Compound & Space group & Case & lab value & Theory & Calculated band gap [eV] \\
\hline
Ag$_{2}$GeS$_{3}$ & Cmc2$_{1}$ & using the r²SCAN-relaxed structure & band gap = 2.04 eV (powder, UV-vis diffuse reflectance) & an optimally tuned hybrid with spin-orbit coupling & 1.91 \\
PdZnIn4 & P4/mmm & - & - & HSE06 & 0.00 \\
RaSi$_{4}$O$_{9}$ & P321 & - & - & HSE06 & 6.29 \\
C$_{6}$H$_{8}$Cl$_{2}$N$_{4}$ & C2/c & - & - & HSE06 & 4.66 \\
MgZrNi & Cmcm & - & - & r2SCAN & 0.00 \\
BaSrOTe & P4/nmm & - & - & HSE06 & 2.45 \\
C$_{36}$H$_{30}$Ge$_{2}$O$_{2}$ & P-1 & - & - & HSE06 & 4.93 \\
SrYMg$_{4}$Pt$_{2}$ & Amm2 & uniaxial strain ∥ [100]: +2% & - & BEEF-vdW & 0.00 \\
Sn2PtSe5S & Cm & - & - & HSE06+D3(BJ) & 1.20 \\
AgHS & Aem2 & biaxially strained by +1.5% in the (100) plane & - & LC-ωPBE & 7.94 \\
K3Ta2TcO8F & Cmmm & - & - & HSE06 & 1.57 \\
Li$_{4}$Bi$_{2}$O$_{5}$ & P-1 & - & - & HSE06 & 3.55 \\
SrMg$_{7}$Al$_{8}$O$_{8}$N$_{8}$ & P1 & ISPIN = 1 & - & HSE06 & 4.07 \\
AsOF & Cc & - & - & HSE06 & 5.52 \\
Hf$_{2}$ZrTiO$_{8}$ & C2/m & +1.5% biaxial strain in (001), no Poisson relaxation & - & DD-r2SCANH & 4.48 \\
C7H9FN2O2 & P-1 & - & - & HSE06 & 4.28 \\